Q: What does HSE06 give for tetragonal SrAl$_{2}$Te$_{4}$ (I422) ((001) plane strained biaxially by -2.25%)?
A: The computed lowest direct band-gap energy E$_{dir}$ is 2.288 eV.

Task: estimate the HISS+SOC result for tetragonal GaAl$_{4}$N$_{2}$P$_{3}$ (I$\bar{4}$m2) ((001) plane strained biaxially by -1.6%).
Answer: computed lowest direct band-gap energy E$_{dir}$ 0.786 eV, strain energy 4.747 meV/atom and mean in-plane normal stress in the tension-positive convention -3.193 GPa

Task: estimate the GGA-PBEsol result for monoclinic AgAuSnO$_{2}$ (C2/c) (using the AgAuPbO$_{2}$ cell parameters).
Answer: computed lowest direct band-gap energy E$_{dir}$ 1.015 eV

Task: estimate the SCAN0 result for monoclinic silylpotassium (P2$_{1}$/m) (using the RbSiH$_{3}$ cell parameters).
Answer: computed lowest direct band-gap energy E$_{dir}$ 3.979 eV

Q: What does sX-LDA give for monoclinic copper germanium selenide (Cc)?
A: The computed lowest direct band-gap energy E$_{dir}$ is 0.571 eV.
In the lab, Cu2GeSe3 (Cc) shows a band gap of 0.81 eV (300 K, optical absorption edge).

Q: What does HSE06 give for tetragonal Ga$_{3}$BP$_{4}$ (P$\bar{4}$m2) ((001) plane strained biaxially by +2.25%)?
A: The computed lowest direct band-gap energy E$_{dir}$ is 1.377 eV, the strain energy is 9.941 meV/atom and the mean in-plane normal stress in the tension-positive convention is 3.825 GPa.

Q: What does GGA-PBEsol give for cubic TlPbBr$_{3}$ (Pm$\bar{3}$m)?
A: The computed lowest direct band-gap energy E$_{dir}$ is 1.276 eV.

Task: estimate the r2SCAN+rVV10 result for trigonal SnZnSSe (P3m1).
Answer: computed lowest direct band-gap energy E$_{dir}$ 1.369 eV

Task: estimate the HSE06 result for monoclinic ScBiS$_{3}$ (P2$_{1}$/m).
Answer: computed lowest direct band-gap energy E$_{dir}$ 2.068 eV

Q: What does PBE0 give for tetragonal perovskite SZO?
A: The computed lowest direct band-gap energy E$_{dir}$ is 6.103 eV.

Task: estimate the B3LYP result for rhombohedral RbBiSe$_{2}$ (R$\bar{3}$m) (using the RbBiS$_{2}$ cell parameters).
Answer: computed lowest direct band-gap energy E$_{dir}$ 2.547 eV

Q: What does HSE06 give for orthorhombic ordered Cd$_{0.75}$Zn$_{0.25}$Se (Amm2)?
A: The computed lowest direct band-gap energy E$_{dir}$ is 1.548 eV.